Experimental results

composition, source, unit cell volume
"MoC (B_h, P-6m2, Z = 1)", experimental, "20.58 Å³, or 10.29 Å³ per atom"
"C8H5BF3IO4 (P-1, 44 atoms per cell, 298 K, diffraction)", experimental, "540.9 Å³, or 12.29 Å³ per atom"
"OsS2 (Pa-3, Z = 4, diffraction)", experimental, "177.4 Å³, or 14.78 Å³ per atom"
"PuRh3 (AuCu3 type, Pm-3m, Z = 1, polycrystal, 298 K, X-ray powder diffraction)", experimental, "64.48 Å³, or 16.12 Å³ per atom"
"VAsO5 (P21/c, Z = 4, 298 K, diffraction)", experimental, "333.6 Å³, or 11.92 Å³ per atom"
"ThP (NaCl type, Fm-3m, Z = 4, P-deficient)", experimental, "198.2 Å³, or 24.77 Å³ per atom"
"CrB (Cmcm, 8 atoms per cell, powder, X-ray diffraction)", experimental, "68.5 Å³, or 8.56 Å³ per atom"
"MnYb2S4 (spinel, Fd-3m, 56 atoms per cell)", experimental, "1313 Å³, or 23.44 Å³ per atom"
"CaSiO3 (P-1, 30 atoms per cell, diffraction)", experimental, "376.7 Å³, or 12.56 Å³ per atom"
"Cu3As (domeykite, I-43d, Z = 16)", experimental, "882.5 Å³, or 13.79 Å³ per atom"
"Sc2Cu2O5 (Pna21, 36 atoms per cell, diffraction)", experimental, "405.2 Å³, or 11.26 Å³ per atom"
"Cs2ReCl6 (Fm-3m, Z = 4, 290 K, powder X-ray diffraction)", experimental, "1079 Å³, or 29.98 Å³ per atom"
"RhBi (B8, P63/mmc, Z = 2)", experimental, "81.6 Å³, or 20.40 Å³ per atom"
"Ba2Mn2Se2OF2 (I4/mmm, Z = 2, powder, 295 K, X-ray Rietveld refinement)", experimental, "358.2 Å³, or 19.90 Å³ per atom"
"Tl2SeO4 (Pnma, 28 atoms per cell, 291 K, diffraction)", experimental, "527.5 Å³, or 18.84 Å³ per atom"
"Al3Ta (DO22, I4/mmm, 8 atoms per cell)", experimental, "126.2 Å³, or 15.78 Å³ per atom"